DFT results

Q: What does r2SCAN meta-GGA give for ScPtNiIn (No. 119)?
A: The near-Fermi-level density of states (DOS, window half-width ≈ 0.4 eV) is 0.558 states/eV per atom and the ω_max(Γ) of the simulation cell is 251.3 1/cm.

Task: estimate the DFT (PBEsol) result for L10 CoPt (No. 123).
Answer: near-Fermi-level density of states (DOS, window half-width ≈ 0.4 eV) 1.168 states/eV per atom, spin polarization near the Fermi level -54.15 % and maximum local spin moment 1.883 Bohr magnetons
Measurements on it find an ordered moment of 1.7 μB (for Co, on a powder).

Task: estimate the DFT-LDA result for NaPd3Ge2 (Imma).
Answer: near-Fermi-level density of states (DOS, window half-width ≈ 0.4 eV) 0.262 states/eV per atom

Task: estimate the GFN1-xTB (tight binding) result for a substitutional boron impurity at the carbon site (site 2 of 8) in MoSi7C8 (No. 156) (12.5% B).
Answer: near-Fermi-level density of states (DOS, window half-width ≈ 0.4 eV) 0.191 states/eV per atom

Task: estimate the DFT (PBEsol) result for a neutral missing tellurium atom (7-fold site) in Sc7Ge2Te2 (No. 44) (33-atom cell).
Answer: near-Fermi-level density of states (DOS, window half-width ≈ 0.4 eV) 1.067 states/eV per atom

Task: estimate the HSE12s result for Nb2S (No. 12).
Answer: near-Fermi-level density of states (DOS, window half-width ≈ 0.4 eV) 0.451 states/eV per atom

Task: estimate the r2SCAN meta-GGA result for Ba3Pd3Zn3AlSi2 (No. 8).
Answer: near-Fermi-level density of states (DOS, window half-width ≈ 0.4 eV) 0.525 states/eV per atom

Q: What does r2SCAN meta-GGA give for LaRu2Ga2 (No. 139)?
A: The near-Fermi-level density of states (DOS, window half-width ≈ 0.4 eV) is 0.734 states/eV per atom.

Task: estimate the DFT-LDA result for Nb5Mo (No. 65).
Answer: near-Fermi-level density of states (DOS, window half-width ≈ 0.4 eV) 1.225 states/eV per atom

Task: estimate the DFT (PBEsol) result for a substitutional gallium impurity at the palladium site in B2 PdAl (No. 221) (1 in 16).
Answer: near-Fermi-level density of states (DOS, window half-width ≈ 0.4 eV) 0.303 states/eV per atom

Q: What does WC give for cobalt digermanide (No. 64) (+4.5% biaxial strain in the (100) plane)?
A: The near-Fermi-level density of states (DOS, window half-width ≈ 0.4 eV) is 0.533 states/eV per atom.

Task: estimate the DFT (PBEsol) result for Nb4InC2P (P-6m2).
Answer: near-Fermi-level density of states (DOS, window half-width ≈ 0.4 eV) 0.400 states/eV per atom